Crystal  Symmetry  System  Functional  Remark  Result  measured
GaAl₂P₂N  Cm, no. 8  -  GGA-PBEsol  -  mean electron effective mass 0.36 m_e  -
Li₂HgSiTe₄  I-42m, no. 121  -  r2SCAN+rVV10  -  density 5.22 g/cm³; energy above competing phases 8 meV/atom; cohesive energy 2.87 eV/atom  -
LiGdSiS4  I-4  -  r2SCAN meta-GGA  -  lead of parallel spins over the best other order -3 meV per magnetic atom  -
ScAuGe  P6₃mc, no. 186  -0.5% (0001) biaxial strain  GGA-PBE  -  energy relative to the unstrained cell 0.767 meV/atom; mean in-plane stress, positive in tension -1.232 GPa  -
rock-salt PbSe  Fm-3m, no. 225  -  TPSS  -  volume 29.5 Å³/atom  volume = 28.67 Å³/atom (298 K, diffraction)
GaAl₂BC₃  P6₃cm, no. 185  -  r2SCAN meta-GGA  -  computed least direct gap 2.37 eV  -
GaAl₃N₄  P3m1, no. 156  -  mBJ  -  mean electron effective mass 0.32 m_e  -
YScS2  R-3m  -  GGA-PBEsol  -  phonon-limited resistivity at 300 K 24.1 μΩ cm  -
TiSb₂  I4/mcm, no. 140  +1.5% (001) biaxial strain  rev-vdW-DF2  doubtful  density of states within about 0.2 eV of the Fermi level 0.299 states/eV per atom  -
half-Heusler LiGaSi  -  at the lattice parameters of LiAlSi  LAK  -  computed band gap 0.80 eV  -
Cs₃IO₂(IO₃)₂  Cm, no. 8  -  r2SCAN+rVV10  -  density 5.17 g/cm³; energy above competing phases 74 meV/atom; cohesive energy 3.16 eV/atom  -
Na₃Li₄Mg₃Cl₁₃  P6₃, no. 173  -  r2SCAN, of the electrons alone, at long wavelengths  -  refractive index 1.536; birefringence 0.006  -